Calculated properties

Q: What does DFT-HSE06 give for GaCu2LaSr2O7 (310) in Ima2 (Ga termination above O, from the bulk band edges)?
A: The surface electron affinity is 2.42 eV.

Task: estimate the r2SCAN+U result for CaGe2VO7 in C2.
Answer: Curie temperature 12 K, mean field temperature 16 K, Curie Weiss temperature 16 K, magnon bandwidth 15 meV, spin wave stiffness 38 meV Å² and exchange stiffness 0.11 pJ/m

Task: estimate the DFT-r2SCAN result for Zn8MgCu15BiGe7S32 in P-4.
Answer: energy of formation -0.57 eV per atom

Task: estimate the DFT-PBEsol result for Hg3Pb3S2Se4 in P-3m1.
Answer: density 9.027 g/cm³, mean distance to the nearest neighbour 2.888 Å, lattice constant a 4.131 Å, lattice constant c 19.96 Å and mean distance from the Hg site to its 6 nearest neighbours 2.866 Å

Q: What does r2SCAN+U shifted to the HSE06 gap give for Pt2NiLiO6 in C2/m?
A: The refractive index at 589 nm (at 8° from c) is 2.18, the refractive index at 589 nm (along b) is 3.29 and the refractive index at 589 nm (nearly perpendicular to the bc plane) is 3.40.

Q: What does r2SCAN + SOC give for molybdenum diphosphide (MoP2) in Cmc21 (remark: The undoped crystal's own electrons and holes change the coefficient by 10 μV/K or more up to 10²¹ per cm³ at 300 K, up to 10²¹ at 600 K and up to 10²¹ at 900 K, and the second set's often at heavier doping and lower temperature too. Those values, of which some even have their sign reversed, hang on the overlap, and on giving electrons and holes the same relaxation time. r2SCAN can close a real gap. HSE06 gives these bands no gap)?
A: The undoped Seebeck coefficient (300 K) is 1 μV/K, the undoped Seebeck coefficient (600 K) is 0 μV/K and the undoped Seebeck coefficient (900 K) is -4 μV/K.

Q: What does DFT-r2SCAN give for Sn5Co2Pr4 in C2/m?
A: The volume is 25.7 Å³ per atom.

Task: estimate the DFT-r2SCAN result for RbLiCrO4 in P31c.
Answer: electron Frohlich coupling 13.2, hole Frohlich coupling 7.76 and mean longitudinal polar phonon 40 meV

Task: estimate the r2SCAN+U result for InNi2SbO6 in R3.
Answer: Curie temperature 57 K, mean field temperature 83 K, Curie Weiss temperature -88 K and magnon bandwidth 22 meV
Experimentally, it has a Curie-Weiss temperature of -184 K (from the magnetic susceptibility, on a powder).

Task: estimate the DFT-r2SCAN result for ScTi5Rh6 in Cmmm.
Answer: states at the Fermi level per eV per atom of its element (Sc 3d) 0.38, states at the Fermi level per eV per atom of its element (Ti 3d) 0.84 and states at the Fermi level per eV per atom of its element (Rh 4d) 0.36

Q: What does DFT-r2SCAN give for Pd2RhSrB in P4/mmm?
A: The elastic constant (C11) is 217 GPa, the elastic constant (C12) is 73.4 GPa, the elastic constant (C13) is 90.9 GPa, the elastic constant (C33) is 260 GPa, the elastic constant (C44) is 52.8 GPa and the elastic constant (C66) is 9.4 GPa.

Task: estimate the TM result for Cu2TaW in P-6m2.
Answer: density of states within about 0.2 eV of the Fermi level 0.699 states/eV per atom and mean Fermi velocity 4.439 10⁵ m/s

Task: estimate the DFT-r2SCAN result for Co3Fe5 in Im-3m.
Answer: tensile strain at the peak stress 22 % and ideal tensile strength along a cube axis 19.1 GPa

Task: estimate the GW (G0W0@HSE06) result for HfSn2F8 in C2/m.
Answer: calculated band gap 6.87 eV

Q: What does r2SCAN+U give for MoGaMnO6 in P42nm?
A: The bulk over shear modulus is 1.94, the longitudinal sound speed is 8.28 km/s, the transverse sound speed is 4.58 km/s, the mean sound speed is 5.10 km/s, the Debye temperature is 702 K and the minimum lattice thermal conductivity is 2.1 W/(m K).

Task: estimate the OFR2 result for GaAg3Ca2 in R-3m.
Answer: calculated band gap 0.00 eV

Q: What does DFT-r2SCAN give for Cu2PtSi in Immm (remark: metallic, and in good metals electrons carry most of the heat)?
A: The bulk over shear modulus is 4.47, the longitudinal sound speed is 4.67 km/s, the transverse sound speed is 1.94 km/s, the mean sound speed is 2.19 km/s, the Debye temperature is 280 K and the minimum lattice thermal conductivity is 0.88 W/(m K).

Q: What does DFT-r2SCAN give for UY6O12 in R-3 (300 K)?
A: The lattice thermal conductivity (a) is 4.4 W/(m K), the lattice thermal conductivity (b) is 4.4 W/(m K) and the lattice thermal conductivity (c) is 5.7 W/(m K).

Task: estimate the DFT-PBEsol result for a film, in (0001) orientation, of Ga2Ag3 (~11 Å thick).
Answer: density of states within about 0.2 eV of the Fermi level 0.275 states/eV per atom

Task: estimate the DFT-r2SCAN result for InNiY in P-62m.
Answer: electron phonon coupling lambda 0.60, three lowest branches share of lambda 25 %, superconducting temperature 2.1 K, superconducting temperature anisotropic 2.4 K, superconducting temperature by McMillan's formula 2.4 K and superconducting temperature by Allen and Dynes formula 2.4 K

Q: What does r2SCAN+rVV10 give for BiMg2BaSb in P3m1?
A: The calculated band gap is 1.08 eV.

Q: What does r2SCAN+rVV10 give for SrBaPH in P21/c?
A: The density is 3.96 g/cm³, the energy above competing phases is 20 meV/atom and the cohesive energy is 3.57 eV/atom.

Task: estimate the r2SCAN+rVV10 result for Ni5AsTe2 in I4/mmm.
Answer: lattice constant a 3.717 Å, lattice constant c 18.65 Å, density 8.038 g/cm³ and mean distance to the nearest neighbour 2.462 Å

Q: What does DFT-HSE06 give for V4MgO10 in Amm2?
A: The electronic permittivity is 3.61, the refractive index is 1.90, the birefringence is 0.270, the reflectance below the gap is 0.097 and the electronic polarisability is 22.5 Å³ per formula unit.

Task: estimate the DFT-r2SCAN result for ZnCoFeGe in I-4m2.
Answer: net moment 0.00 μB per atom

Task: estimate the DFT-r2SCAN result for Al5GaSr3Ba2 in P-6m2.
Answer: field gradient Vzz (Ba) -2.89 ×10²¹ V/m², field gradient's asymmetry (Ba) 0.00, quadrupole coupling size (Ba) 16.5 MHz, highest NQR line (Ba) 8.26 MHz, field gradient Vzz (Ga) 2.51 ×10²¹ V/m² and field gradient's asymmetry (Ga) 0.00

Task: estimate the DFT-r2SCAN result for NdMoN3 in Pna21.
Answer: bulk modulus 156 GPa

Task: estimate the DFT-r2SCAN result for AlLaCaO4 in I4mm (300 K).
Answer: frequency below which heat is carried in 100 nm grains (50%) 122 cm-1 and frequency below which heat is carried in 100 nm grains (90%) 468 cm-1

Task: estimate the HSE06 + SOC result for negative charge carriers (e⁻) in AuAsO3 in C2/m.
Answer: Seebeck coefficient at 600 K (doping 1e+18 per cm³) -190 μV/K, Seebeck coefficient at 600 K (doping 1e+19 per cm³) -257 μV/K and Seebeck coefficient at 600 K (doping 1e+20 per cm³) -107 μV/K

Task: estimate the r2SCAN+rVV10 result for AlSeI in Pca21.
Answer: energy above hull 8 meV/atom, cohesive energy 3.53 eV/atom, density 3.97 g/cm³ and formation energy with spin-orbit coupling -0.890 eV/atom
As measured, AlSeI (monoclinic, P21/m) has a density of 3.3 g/cm³.

Task: estimate the DFT-r2SCAN result for Li10B14O25Cl2 in F23 (remark: signs depend on the cell's orientation).
Answer: piezoelectric stress coefficient (e14) 0.12 C/m²

Q: What does r2SCAN and r2SCAN+rVV10 give for PdS2O8 in C2/m?
A: The electronic permittivity is 4.12, the ionic permittivity is 2.63, the refractive index is 2.03, the birefringence is 0.936, the reflectance below the gap is 0.116 and the electronic polarisability is 17.1 Å³ per formula unit.